Simulation summary

HSE06 + spin-orbit coupling predicts that electrons in the conduction band of rhombohedral Al4CdAs4S (R3m) has a Seebeck coefficient at 600 K (doping 1e+18 per cm³) of -566 μV/K, a Seebeck coefficient at 600 K (doping 1e+19 per cm³) of -369 μV/K, a Seebeck coefficient at 600 K (doping 1e+20 per cm³) of -184 μV/K and a Seebeck coefficient at 600 K (doping 1e+21 per cm³) of -50 μV/K. PBEsol on HSE06 bands + spin-orbit coupling gives half-Heusler RuTaSb (+3.6% uniaxial strain along [001]) a hole mobility at 300 K (mean over directions) of 97.26 cm²/(V s), a hole mobility at 300 K (along the stress) of 118.9 cm²/(V s) and a hole mobility at 300 K (across the stress, on average) of 86.41 cm²/(V s). r²SCAN predicts that MnRh6Pd (P4/mmm) has a volume of 13.8 Å³ per atom. When Mo0.5W0.5Se2 (monolayer, P63/mmc) is measured, the optical gap is 1.63 eV (monolayer, 12 K, photoluminescence). When MoWSe4 (alloy, P63/mmc) is measured, the smallest direct gap is 1.56 eV (optical absorption at room temperature). GW (G0W0 from r2SCAN) gives hexagonal MoWSe4 (P-6m2) a theoretical least direct gap of 1.74 eV, a quasiparticle weight at valence top of 0.75, a quasiparticle weight at conduction bottom of 0.76, a theoretical band gap with spin-orbit coupling of 1.27 eV and a theoretical least direct gap with spin-orbit coupling of 1.49 eV.